Computed values

With PET-OMATPES (a learned potential that was trained on r2SCAN), at its own relaxed structure and not DFT's, we obtain for NiAs-type SnPt [P6_3/mmc, no. 194] a volume of 20.4 Å³ per atom. In the lab, SnPt (P63/mmc) shows a volume of 19.81 Å³/atom (diffraction).
With r2SCAN+rVV10, we obtain for orthorhombic Mg5Rb2Sb4 [Cmcm, no. 63] an energy above hull of 0.0 meV/atom, a cohesive energy of 2.65 eV/atom, a density of 3.88 g/cm³ and a formation energy with spin-orbit coupling of -0.656 eV/atom.
With r2SCAN with HSE06 band edges, we obtain for Br on S's site in KTaS5 [P21/c] (site 4e at 0.45 0.08 0.05) a zero phonon line (hole capture at charge 0) of 1.29 eV and a classical barrier to nonradiative capture (hole capture at charge 0) of 0.01 eV.
Calculations on tetragonal AlPd2Zr2Sb [I-42d, no. 122] with r2SCAN yield a calculated least direct gap slope with log volume of -1.12 eV and a hydrostatic bulk modulus of 128 GPa.
With PBEsol, we obtain for tetragonal AlZn2SrGe [I4mm, no. 107] a lowest optical phonon at the zone centre (negative if imaginary) of 70.24 cm⁻¹, a resistivity from phonons at 300 K (in the basal plane) of 13.20 μΩ cm, a resistivity from phonons at 300 K (along c) of 31.74 μΩ cm, an electron-phonon coupling constant λ of 0.292 and an electrons' mean free path at 300 K of 13.23 nm.
Calculations on monoclinic NbSnF6 [C2/m, no. 12] with HSE06 yield a calculated band gap of 2.11 eV.
Calculations on SrNiF5 [P212121] with r2SCAN+U yield a Curie temperature of 21 K, a mean field temperature of 41 K, a Curie Weiss temperature of 41 K, a magnon bandwidth of 40 meV, a spin wave stiffness of 42 meV Å² and an exchange stiffness of 0.19 pJ/m.
Calculations on triclinic Pd2CuBaF8 [P-1, no. 2] with r2SCAN yield an elastic constant (C11) of 84.3 GPa, an elastic constant (C12) of 49.4 GPa, an elastic constant (C13) of 55.6 GPa, an elastic constant (C22) of 75.8 GPa, an elastic constant (C23) of 44.4 GPa and an elastic constant (C33) of 75.2 GPa.
With r2SCAN with HSE06 band edges, we obtain for a N substitutional on O (N_{O}) in tetragonal Ta3Ba2CsO10 [P4/mmm, no. 123] (site 2e at 0 0.5 0.5, in the growth that favours it most) (remark: further charges may be stable) a formation energy with Fermi level at valence band top (charge 0) of 2.22 eV and a formation energy with Fermi level at valence band top (charge -1) of 3.71 eV.
Calculations on orthorhombic Rh2Nb [Cmmm, no. 65] with r2SCAN yield an interband ε2 (3 eV) of 33 and an interband ε2 (5 eV) of 10.
With r2SCAN, we obtain for cubic IrTa7 [Pm-3, no. 200] a states at the Fermi level of 0.90 per eV per atom.
With r2SCAN+rVV10, we obtain for rhombohedral LaSrAsSe [R3m, no. 160] (at 600 K) a lattice thermal conductivity (a) of 4.4 W/(m K), a lattice thermal conductivity (b) of 4.4 W/(m K) and a lattice thermal conductivity (c) of 3.2 W/(m K).
Calculations on layered monoclinic GeS2 with r2SCAN+D3 yield a lattice constant a of 6.724 Å, a lattice constant b of 16.124 Å, a lattice constant c of 11.455 Å and a cell angle β of 90.81 degrees. Measurements on it find a = 6.695, b = 16.037, c = 11.423 Å (monoclinic layered, single crystal, 300 K, single-crystal X-ray diffraction, on the paper's own axes).
With r2SCAN, we obtain for a La substitutional on Hf adjacent to a La substitutional on Hf (La_{Hf}–La_{Hf}) in ordered Hf0.5Zr0.5O2 [Pc, no. 7] (an ordered alloy) (remark: the host may rearrange around La_Hf–La_Hf(0); La_Hf–La_Hf(-2) can rearrange into a lower defect; La_Hf–La_Hf can rearrange into a lower defect) a transition level above valence band (0/-2) of 0.32 eV.
With r2SCAN, we obtain for monoclinic BiAg2Pd8 [C2/m, no. 12] a colour CIELAB (L*) of 82, a colour CIELAB (a*) of 0.00, a colour CIELAB (b*) of 3 and a colour CIELAB (C*) of 3.
With PBEsol, we obtain for WRhAl [P3112] a bulk modulus of 236 GPa.
Calculations on monoclinic In7Au4Y3 [C2/m, no. 12] with r2SCAN yield an electrons per atom (filled shells, In 5p) of 2.3 and a band centre from the Fermi level (filled shells, In 5p) of -3.33 eV.
With HSE06 + spin-orbit coupling, we obtain for p-type carriers in clinoenstatite-type MgGeO3 a Seebeck coefficient at 600 K (doping 1e+18 per cm³) of 748 μV/K, a Seebeck coefficient at 600 K (doping 1e+19 per cm³) of 549 μV/K, a Seebeck coefficient at 600 K (doping 1e+20 per cm³) of 353 μV/K and a Seebeck coefficient at 600 K (doping 1e+21 per cm³) of 168 μV/K.
With PBEsol, we obtain for cubic Rh3Cr [Pm-3m, no. 221] (+2.4% uniaxial strain along [111]) a net moment of 0.29 μB per atom.
With BEEF-vdW, we obtain for rhombohedral AlBi2MnO6 [R3, no. 146] a net moment of 0.40 μB per atom.
Calculations on triclinic AuAgRbBr6 [P1, no. 1] with r2SCAN+rVV10 yield a nearest neighbours (Au–Br) of 2.43 Å, a nearest neighbours (Ag–Br) of 2.52 Å and a nearest neighbours (Rb–Br) of 3.38 Å.
Calculations on cubic SrNaSb [F-43m, no. 216] with HSE06 yield a calculated band gap of 2.18 eV.
Calculations on orthorhombic Pt2HfMg3 [Pmc2_1, no. 26] with r2SCAN yield a width of hyperbolic range of 0.00 eV and a mean interband ε2 from 800 to 2500 nm of 50.
Calculations on monoclinic IrNi3Hf4 [Pm, no. 6] with r2SCAN yield a mean interband ε2 from 800 to 2500 nm of 39.